DFT results

| compound | symmetry | case | method | volume [Å³ per atom] | expt. |
|---|---|---|---|---|---|
| rhombohedral CaTiSi2Se6 | R3 | - | r²SCAN | 25.9 | - |
| trigonal KMgBiI6 | P312 | - | HSE06 | 45.3 | - |
| rhombohedral Ti3NiS6 | R-3 | - | r²SCAN | 16.9 | volume 16.95 Å³/atom (diffraction) |
| cubic In3GaP4 | Pm-3m | - | PET-MAD-S 1.6 (machine-learned potential) | 19.8 | - |
| orthorhombic Ni2CuP2 | Cmcm | - | r²SCAN | 13.0 | - |
| 211 MAX phase V2AlC | - | - | PBEsol | 11.7 | - |
| tetragonal Li3NbO4 | I4/mmm | - | r²SCAN | 8.9 | Li3NbO4 (C2/m): volume 9.48 Å³/atom (300 K, diffraction) |
| monoclinic Li2ZnSiS4 | Pc | - | r²SCAN | 19.4 | - |
| cubic Sc4O3N | Pm-3m | - | r²SCAN | 11.0 | - |
| monoclinic Ca2Cu2Si | C2/c | - | r²SCAN | 19.5 | - |
| tetragonal Ag2InO4 | I41/a | - | PBEsol | 11.9 | - |
| tetragonal TiSiC2 | P-4m2 | at 4.5 GPa | r²SCAN | 11.5 | - |